Within DFT (r2SCAN), Si3Ti2V in Amm2 (+1.6% biaxial strain parallel to (100), zero out-of-plane strain) is found to have a lowest optical phonon at the zone centre (negative if imaginary) of 149.6 cm⁻¹. Within hybrid DFT (HSE06), a Fe dopant on a Mg site (Fe_Mg) in ordered Mg0.25Hg0.25Cd0.5Se in I-42m is found to have a transition level above valence band (+1/0) of 0.54 eV and a transition level below conduction band (+1/0) of 1.06 eV. Within r2SCAN+U, Ce2O12W3 in C2/c is found to have a distance to the next valence band of its spin of 0.00 eV and a distance to the valence top of the other spin of 2.75 eV. Free holes in Ca2GaNbO6 in C2/m was studied in r2SCAN+SOC, where its Seebeck coefficient at 600 K (doping 1e+18 per cm³) equals 737 μV/K, its Seebeck coefficient at 600 K (doping 1e+19 per cm³) equals 539 μV/K, its Seebeck coefficient at 600 K (doping 1e+20 per cm³) equals 343 μV/K and its Seebeck coefficient at 600 K (doping 1e+21 per cm³) equals 167 μV/K. Within r2SCAN with HSE06 band edges, a Pt interstitial (Pt_i) in 3C-carborundum in F-43m (remark: further charges may be stable) is found to have a zero phonon line (electron capture at charge +2) of 1.31 eV, a relaxation energy (electron capture at charge +2) of 0.48 eV, a mean phonon energy (electron capture at charge +2) of 71 meV, a classical barrier to nonradiative capture (electron capture at charge +2) of 0.35 eV, an emission peak if radiative (electron capture at charge +2) of 0.83 eV and an emission width at 300 K (electron capture at charge +2) of 0.47 eV. MgO9Sr3V2 in P-3m1 was studied in DFT (r2SCAN), where its theoretical band gap equals 1.5 eV. Within DFT (r2SCAN), Co5PdSc6 in Cmmm is found to have a net moment of 0.1 μB per atom. In experiments on CaCu3Ti4O12 (Im-3), the ordered moment is 0.796 μB (for Cu, 2 K, four-circle neutron diffraction). CaCu3Ti4O12 in Im-3 was studied in hybrid DFT (HSE06), where its sizes of the largest moments within atomic spheres (Cu) equals 0.74 μB. Within DFT (r2SCAN), AlNb14Ta in P4/mmm is found to have an interband ε2 (3 eV) of 18 and an interband ε2 (5 eV) of 18. Al5La2Zn3 in Ibam was studied in DFT (r2SCAN), where its plasma frequency equals 3.59 eV, its rms Fermi velocity equals 6.06 ×10⁵ m/s, its resistivity times mean free path equals 26.7 ×10⁻¹⁶ Ω m², its lowest plasma frequency equals 2.64 eV, its highest plasma frequency equals 4.04 eV and its resistivity times mean free path along best axis equals 22.5 ×10⁻¹⁶ Ω m². Within DFT (r2SCAN), LaMg4Sn2 in P42/mnm is found to have an energy of formation of -0.4 eV per atom. CuBS2 in I-42d was studied in TASK, where its median energy of the optical transitions equals 6.873 eV. Within r2SCAN+rVV10 with HSE06 band edges, a bilayer with SrFI on top of tungsten disulfide is found to have an electron barrier from the lower sheet into the upper of 2.02 eV. Within DFT (r2SCAN), Ge4La2PdRh in Amm2 is found to have a mean Bader basin volume (La) of 22.3 Å³, a mean Bader basin volume (Rh) of 20.1 Å³, a mean Bader basin volume (Pd) of 20.2 Å³ and a mean Bader basin volume (Ge) of 20.5 Å³. Ge3IrSc3 in Cmcm was studied in DFT (r2SCAN), where its resistivity times mean free path along worst axis equals 26.0 ×10⁻¹⁶ Ω m². Within hybrid DFT (HSE06), a Ca dopant on a Na site (Ca_Na) in trisodium arsenide in P63/mmc (Wyckoff position 4f (1/3, 2/3, 0.58)) (remark: further charges may be stable) is found to have a transition level above valence band (+1/0) of 0.74 eV and a transition level below conduction band (+1/0) of 0.00 eV.